crystal; space group; system; functional; calculated band gap [eV]; measured
Na2LuBiS4; P2/m; -; HSE06 with spin-orbit coupling; 2.25; -
RhCu4Zn; Cmmm; -; r2SCAN; 0.00; -
La2OSeF2; R-3m; -; r2SCAN+rVV10; 3.04; -
CaNiSi3; I4mm; -; r2SCAN; 0.00; -
ε-indium monoselenide; -; two-dimensional structure, 3 layers; LDA (VWN); 0.64; InSe (P-6m2): optical gap = 2.84 eV (film, 1 layer, 300 K, photoluminescence)
SrCa3Pd; R3m; -; r2SCAN; 0.00; -
GaAsP2O8; C2/c; -; r2SCAN; 5.00; -
rocksalt rubidium chloride; -; at 2 GPa; PBE; 5.18; RbCl (Fm-3m) at ambient pressure: band gap = 8.3 eV
AlH3; R-3c; at 5 GPa; GW (G0W0 from PBE); 4.70; AlH3 (R-3c) at ambient pressure: optical gap = 3.72 eV (powder, UV-vis diffuse reflectance absorption edge)
CsCl-type TaMo; -; +3.6% shear strain between [001] and [110]; rSCAN; 0.00; -
InAl2P3; I-4m2; on the lattice of InAl2As3; SCAN; 1.85; -
FePS; P2_1/c; start: r²SCAN; GW (G0W0 from r2SCAN); 0.84; band gap = 0.25 eV (arsenopyrite type, ceramic, thermal gap, from data above 500 K, resistivity versus temperature)